DFT results

When MnCdAc2O6 (No. 12) is calculated with r2SCAN+U, the average QTAIM charge of Cd is 1.30 e, the average QTAIM charge of Mn is 1.99 e, the average QTAIM charge of Ac is 2.28 e and the average QTAIM charge of O is -1.31 e.
When K3Li2HgF9 (P-3m1) is calculated with DFT (r2SCAN), the electron effective mass in the ab plane is 3.2 m_0 and the electron effective mass along the c axis is 3.5 m_0.
We ran HSE06+SOC on hole-type charge carriers in NbOI3 (No. 5) and found that its absolute Seebeck coefficient S(T = 600 K) at doping level N = 1e+18 cm⁻³ is 658 μV K⁻¹, its absolute Seebeck coefficient S(T = 600 K) at doping level N = 1e+19 cm⁻³ is 460 μV K⁻¹, its absolute Seebeck coefficient S(T = 600 K) at doping level N = 1e+20 cm⁻³ is 264 μV K⁻¹ and its absolute Seebeck coefficient S(T = 600 K) at doping level N = 1e+21 cm⁻³ is 75 μV K⁻¹.
When RuV2B2 (No. 65) is calculated with DFT (r2SCAN), the formation energy from the elements is -0.72 eV/atom.
When TcSrO3 (No. 12) is calculated with hybrid DFT (HSE06), the minimum distance between any two atoms is 1.811 angstrom.
We ran hybrid DFT (HSE06) on O on P's site next to a vacancy of P in zinc-blende GaP (F-43m) (remark: O_P–v_P(-1) can rearrange into a lower defect; the host may rearrange around O_P–v_P(-1); O_P–v_P(-2) can rearrange into a lower defect; O_P–v_P can rearrange into a lower defect) and found that its charge-state transition level (−/2−) referenced to the VBM is 1.99 eV and its charge-state transition level (−/2−) under the CBM is 0.25 eV.
We ran PET-OMat-S (machine-learned potential) on Sn3AgAu3 (No. 148) and found that its V/N is 24.6 Å³ per atom.
We ran r2SCAN+rVV10 with HSE06 band edges on S vacancy in SrIn2S4 (Fddd) (site 32h at 0.0 0.09 0.5) (remark: further charges may be stable) and found that its charge-state transition level (2+/0) referenced to the VBM is 1.52 eV, its charge-state transition level (2+/0) under the CBM is 1.70 eV, its charge-state transition level (0/−) referenced to the VBM is 2.97 eV and its charge-state transition level (0/−) under the CBM is 0.25 eV.
We ran HSE06+D3(BJ) on VSe2 (No. 194) (lattice fixed to that of VS2) and found that its D(E) averaged from about 0.2 eV below to about 0.2 eV above E_F is 0.102 states/eV per atom, its degree of spin polarisation around E_F is -16.62 % and its maximum site-projected spin moment is 1.000 μB.
When BeCd4Te5 (No. 82) is calculated with r2SCAN and r2SCAN+rVV10 (remark: signs depend on the cell's orientation), the linear electrooptic coefficient r41 (electronic only) is -2.85 pm/V, the linear electrooptic coefficient r63 (electronic only) is -2.88 pm/V, the linear electrooptic coefficient r13 (electronic only) is -2.27 pm/V and the linear electrooptic coefficient r51 (electronic only) is -2.24 pm/V.
We ran a hybrid's calculation of manganese's light (HSE06 ΔSCF on r2SCAN+U's structure, scaled to measurement) on Ca3Si2O7 (Ima2) and found that its Mn²⁺ emission energy is 2.17 eV.
We ran DFT (PBEsol) on SbTaO4 (No. 30) (remark: doubtful) and found that its electron band mass is 2.08 m_0.
When SrIn3 (P63/mmc) is calculated with DFT (r2SCAN) (remark: elastically unstable), the D_calc is 6.20 g/cm3.
When KCu2(SO4)2(OH)·H2O (Cm) is calculated with DFT (r2SCAN), the V/N is 10.6 Å³ per atom.
We ran DFT (r2SCAN) on Ag3CuHf2 (No. 99) and found that its density of states at the Fermi energy including spin-orbit interaction is 0.31 per eV per atom.
We ran DFT (r2SCAN) on Sn4Zn3CaO12 (No. 204) and found that its (V_xx − V_yy)/V_zz at the Sn site is 0.00, its V_zz at the O nucleus is -6.96 ×10²¹ V/m², its (V_xx − V_yy)/V_zz at the O site is 0.99, its magnitude of the O quadrupole coupling constant is 4.31 MHz and its highest O NQR frequency is 1.14 MHz.